DFT results

Sc2Ta (C2/m) was studied in r2SCAN, where its formation energy equals 0.12 eV per atom. Within r2SCAN, VCrP2 (P-3m1) is found to have a formation energy of -0.74 eV per atom. O2 Pb1 S2 Sr2 (#12) was studied in WC (remark: doubtful: it includes the strain energy of another functional's geometry), where its formation energy equals -1.73 eV per atom. zircon-type LuPO4 (I41/amd) was studied in r2SCAN+D4, where its formation energy equals -3.31 eV per atom. In experiments on it, the formation enthalpy is -1956 kJ/mol (powder, 298.15 K, oxide-melt solution calorimetry). Li2CsICl2 (I-42m) was studied in PET-MAD-S 1.6 (machine-learned potential), where its formation energy equals -1.96 eV per atom. Within PET-MAD-S 1.6 (machine-learned potential), Sr3 Y1 Zn4 (#123) is found to have a formation energy of -0.23 eV per atom. osmium tetraphosphide (#20) was studied in WC (remark: doubtful: it includes the strain energy of another functional's geometry), where its formation energy equals -0.43 eV per atom. Within MS2, Ca1 In1 Zn2 (#123) is found to have a formation energy of -0.12 eV per atom. Ba4Au3Ge20 (Pm-3n) was studied in vdW-DF2, where its formation energy equals -0.31 eV per atom. Within rSCAN, Ge1 N8 Pb1 Si4 (#82) is found to have a formation energy of -0.61 eV per atom. MoPt2-type VNi2 was studied in r2SCAN, where its formation energy equals -0.23 eV per atom. Be4TeO3 (Amm2) was studied in TM, where its formation energy equals -1.55 eV per atom. trinickel phosphide (#82) was studied in PBE+D3, where its formation energy equals -0.52 eV per atom. As measured, it has a formation enthalpy of -50.2 kcal/mol (298 K). Within r2SCAN, Hf5 Si6 Ti5 (#38) is found to have a formation energy of -0.85 eV per atom. C12H18Cd2Cl4N6Te2 (P-1) was studied in PET-OMat-S+D3(BJ) (machine-learned potential), where its formation energy equals -0.25 eV per atom. Within r2SCAN+rVV10, Ga2 Pb1 S2 Se2 (#66) is found to have a formation energy of -0.75 eV per atom. Within r2SCAN+U, sodium iron(II) phosphate (#62) is found to have a formation energy of -2.31 eV per atom. K1 O12 P3 U2 (#167) was studied in r2SCAN+U, where its formation energy equals -2.98 eV per atom. Within r2SCAN, Ge1 Hf2 Mn3 (#166) is found to have a formation energy of -0.32 eV per atom. BaPd(IO3)4 (P1) was studied in PBE+D3, where its formation energy equals -0.72 eV per atom. Within r2SCAN+rVV10, Sr2MgP2 (Cmc21) is found to have a formation energy of -1.24 eV per atom. Bi3 In1 S6 (#160) was studied in r2SCAN+rVV10, where its formation energy equals -0.50 eV per atom. Within HSE06, La2 O12 Pb1 Ti4 (#38) is found to have a formation energy of -3.13 eV per atom. ZnIn8 (I4/mmm) was studied in r2SCAN, where its formation energy equals 0.06 eV per atom. Within r2SCAN+rVV10, Bi2 In1 K2 Na1 (#72) is found to have a formation energy of -0.52 eV per atom. Within r2SCAN, Zr6AgAs2 (P-62m) is found to have a formation energy of -0.64 eV per atom. Bi4 Ca12 N3 Se1 (#229) was studied in r2SCAN+rVV10, where its formation energy equals -1.25 eV per atom. Gd1 Li1 O6 Ti2 (#36) was studied in r2SCAN, where its formation energy equals -3.28 eV per atom. Hf1 O5 Y2 (#63) was studied in r2SCAN, where its formation energy equals -3.82 eV per atom. Within r2SCAN, La2 Mg1 Zn1 (#123) is found to have a formation energy of -0.23 eV per atom. Ag12 As1 Bi1 Sn2 (#139) was studied in BEEF-vdW (remark: doubtful: it includes the strain energy of another functional's geometry), where its formation energy equals 0.06 eV per atom. Within HSE06, Ca1 Cu2 Ga3 (#191) (remark: doubtful: it includes the strain energy of another functional's geometry) is found to have a formation energy of -0.33 eV per atom.